Simulation summary

monoclinic HgAg$_2$GeTe$_2$S$_2$ (space group No. 5) was studied in r2SCAN, where its computed lowest direct bandgap equals 0.558 eV.
Within r2SCAN, trigonal Nb$_3$C$_2$ (space group No. 164) is found to have a plasma frequency of 2.58 eV, an rms Fermi velocity ⟨v_F²⟩^(1/2) of 3.09 ×10⁵ m/s, an interconnect figure of merit ρλ of 25.0 ×10⁻¹⁶ Ω m², a min. plasma freq. of 1.20 eV, a largest principal plasma frequency of 3.05 eV and a ρλ product along the best axis of 18.6 ×10⁻¹⁶ Ω m².
Within r2SCAN, orthorhombic Sn$_3$Sc$_2$ (space group No. 43) is found to have a V/N of 23.2 Å^3/atom.
Ti2NbGa (space group P4/mmm) was studied in r2SCAN, where its electron occupation of the 4p subshell per gallium atom equals 2.6 and its barycentre of the filled part of the Ga 4p band referenced to the Fermi energy equals -2.51 eV.
Within HSE06, the (10$\bar{1}$0) surface of rhombohedral GaF$_3$ (space group No. 167) (t$_{film}$ = 7.2 Å) is found to have an E$_{vac}$ − E$_{CBM}$ of 4.80 eV.
Within r2SCAN, YNbGe (space group P4/nmm) is found to have an E$_{form}$ of -0.76 eV/atom.
Within r²SCAN+rVV10, monoclinic CrXeF$_6$ (space group No. 14) is found to have a D$_{calc}$ of 3.79 g/cm3, an energy relative to competing phases of 3 meV per atom and a cohesive energy of the solid of 3.10 eV/atom.
Na4Rh3VS8 (space group R-3m) was studied in r2SCAN, where its EFG V$_{zz}$ (Rh) equals 1.84 ×10²¹ V/m², its EFG asymmetry parameter η at the Rh site equals 0.19, its EFG V$_{zz}$ (V) equals 8.76 ×10²¹ V/m², its EFG asymmetry parameter η at the V site equals 0.20, its V quadrupolar coupling constant C$_Q$ (absolute value) equals 11.0 MHz and its frequency of the uppermost V NQR line equals 2.35 MHz.
Within r2SCAN, a neutral Hf-on-Ni antisite in HfRhNiSn (space group F-43m) (32-atom cell, from the pure elements) is found to have a formation enthalpy of 1.15 eV.
Within EAM (force field), rhombohedral Co$_3$Pt$_2$ (space group No. 166) is found to have a lowest zone-center optical phonon frequency (negative if imaginary) of 48.17 cm^-1.
cubic PdNi$_3$O (space group No. 221) was studied in r2SCAN, where its plasma frequency equals 2.65 eV, its rms Fermi velocity ⟨v_F²⟩^(1/2) equals 2.06 ×10⁵ m/s, its interconnect figure of merit ρλ equals 16.3 ×10⁻¹⁶ Ω m² and its spin polarisation of the current equals -46 %.
YP5 (space group P21/m) (-0.8% uniaxial strain along [010]) was studied in HSE06 (remark: without LO-TO splitting), where its highest Γ-point phonon frequency equals 525 cm^-1.
GaAlSb2 (space group I-42d) was studied in r²SCAN with spin-orbit coupling, where its ΔE$_{valley}$ (VBM, r2SCAN) equals 0.000 meV.
A neutral As-on-S antisite (site 2 of 2) in Y8As3PS4 (space group R-3m) (32-atom cell, from the pure elements) was studied in HSE06 (remark: doubtful: it includes the strain energy of another functional's geometry), where its formation enthalpy equals 0.70 eV.
In the lab, MoS2 (2H, P63/mmc) shows a refractive index of 4.336 (at 852 nm, in the basal plane). In the lab, MoS2 (hexagonal, P63/mmc) shows a refractive index of 4.7 (at 589 nm, single value for anisotropic crystal). Within r²SCAN+rVV10 shifted to the HSE06 gap, hexagonal MoS$_2$ (space group No. 187) is found to have a n(E ⊥ c) at 589 nm of 4.64 and a real part of the refractive index for E ∥ c at 589 nm of 2.85.
Within rSCAN, hexagonal TiHfAsP (space group No. 187) is found to have a computed band gap of 0.00 eV.
Within r2SCAN, trigonal IrRu$_2$Sc$_3$ (space group No. 164) is found to have a D(E$_F$) of 0.48 per eV per atom.
Within r2SCAN, orthorhombic Ir$_2$EuB$_2$ (space group No. 70) (remark: metallic, and in good metals electrons carry most of the heat) is found to have a bulk/shear modulus ratio of 2.75, a longitudinal speed of sound of 4.75 km/s, a shear wave velocity of 2.35 km/s, a v$_m$ of 2.64 km/s, a Debye temperature T$_D$ of 318 K and a κ$_L$,min of 0.86 W/(m·K).
trigonal GeSiTe$_3$ (space group No. 162) was studied in r²SCAN+rVV10, where its Ge 4s partial density of states at the Fermi level per eV per Ge atom equals 0.37, its Ge 4p partial density of states at the Fermi level per eV per Ge atom equals 0.065, its Si 3p partial density of states at the Fermi level per eV per Si atom equals 0.060, its Te 5s partial density of states at the Fermi level per eV per Te atom equals 0.008 and its Te 5p partial density of states at the Fermi level per eV per Te atom equals 0.57.
When LiSi2N3 (Cmc21) is measured, the optical gap is 6.4 eV (the energy of exciton creation, at an unstated temperature, by diffuse reflectance). LiSi2N3 (space group Imm2) was studied in HSE06, where its computed band gap equals 3.94 eV.
orthorhombic CuTe$_2$ (space group No. 58) was studied in r²SCAN+rVV10, where its real permittivity ε′ at 633 nm equals -3.1 and its imaginary part of the dielectric constant at a wavelength of 633 nm equals 20.
the cubic ZrRu(110)/perovskite LaLuO$_3$(100) interface was studied in r²SCAN+rVV10 with HSE06 band edges (remark: this method failed a lab check: a barrier's change between two metals on one substrate), where its n-type barrier height equals 2.91 eV and its p-type barrier height equals 3.65 eV.
N vacancy in GaAlN2 (space group P3m1) (site 1b at 1/3 2/3 0.87, in the growth that favours it most) was studied in r²SCAN with HSE06 band edges, where its energy of formation for net charge +3 with the electron chemical potential at the VBM equals -1.21 eV, its energy of formation for net charge +2 with the electron chemical potential at the VBM equals -0.77 eV, its energy of formation for net charge +1 with the electron chemical potential at the VBM equals -0.31 eV, its energy of formation for net charge 0 with the electron chemical potential at the VBM equals 3.23 eV, its energy of formation for net charge -1 with the electron chemical potential at the VBM equals 7.07 eV and its energy of formation for net charge -2 with the electron chemical potential at the VBM equals 11.82 eV.
tetragonal CuIrZr$_4$ (space group No. 123) was studied in r2SCAN, where its J$_s$ equals 0.006 T and its electron spin polarisation at ε$_F$ equals 4 %.